Simulation summary

[r²SCAN+rVV10] As2 Cu1 Ga3 Te2 (P-4m2, tetragonal): lattice thermal conductivity in its best direction at 300 K by the Boltzmann equation in r2SCAN = 15.66 W/(m K)
[r²SCAN+rVV10] ordered Hg0.5Cd0.5S (Pna2_1, orthorhombic), neutral V_Cd, under cadmium-rich conditions: change of net moment = 0.0 μB
[r2SCAN meta-GGA] amorphous (HfO2)0.688(SiO2)0.237(Al2O3)0.075 (remark: a learned potential made the glass): static dielectric constant = 14.024
[TASK] Hf1 O6 Pt1 Sr2 (Fm-3m, cubic), pressure: 10 GPa (remark: doubtful): hole mass (harmonic mean over directions) = 1.601 m_e
[r2SCAN meta-GGA] Nb4 Ta5 (Fmmm, orthorhombic): formation energy = 0.00 eV per atom
[HSE06 hybrid DFT] polar orthorhombic HfO2 (Pca2_1, orthorhombic), H_i-Ti_Hf pair (remark: shallow levels aren't counted): highest stable charge = 2 e
[r²SCAN+SOC] Al3 Ni12 V1 (P4/mmm, tetragonal): spin magnetisation = 0.12 T
[HSE06+SOC] Al0.1875Ga0.8125N/AlN on In0.125Al0.875N(0001) (remark: this method failed a lab check: barrier for holes): hole barrier from the first layer into the second = 0.469 eV
[r2SCAN meta-GGA] As1 Ge1 Ir2 (Pmc2_1, orthorhombic): reflectance (450 nm) = 48 %, reflectance (550 nm) = 46 %, reflectance (633 nm) = 47 %, reflectance (650 nm) = 47 %
[r2SCAN meta-GGA] Ba2 Bi2 O5 (P2_1/c, monoclinic): elastic constant (C44) = 33.6 GPa, elastic constant (C55) = 18.9 GPa, elastic constant (C66) = 22.9 GPa, elastic constant (C15) = -6.8 GPa, elastic constant (C25) = -11.0 GPa, elastic constant (C35) = 6.4 GPa
[r2SCAN meta-GGA] Zr3NbC2N2 (R-3m): reflectance (450 nm) = 19 %, reflectance (550 nm) = 36 %, reflectance (633 nm) = 71 %, reflectance (650 nm) = 75 %
[r2SCAN meta-GGA] As1 In1 O3 (Pnma, orthorhombic): nearest neighbours (As–O) = 1.80 Å, nearest neighbours (In–O) = 2.16 Å
[BLYP] Pd1 Se1 (P4_2/mbc, tetragonal): volume = 21.9 Å³ per atom [experimental value: volume 19.50 Å³/atom (153 K, diffraction)]
[r2SCAN meta-GGA] C6 Co1 Er1 N6 (P6_3/mmc, hexagonal) (remark: 4f levels left out): energy above hull = 234 meV/atom, density = 2.09 g/cm³
[r2SCAN meta-GGA] Ag2 O8 Sr5 (I4/mmm, tetragonal): mean Bader charge (Ag) = 0.99 e, mean Bader charge (Sr) = 1.59 e, mean Bader charge (O) = -1.24 e
[r2SCAN meta-GGA] Ag2 Zn7 (Cmcm, orthorhombic): interband ε2 (3 eV) = 16, interband ε2 (5 eV) = 2.3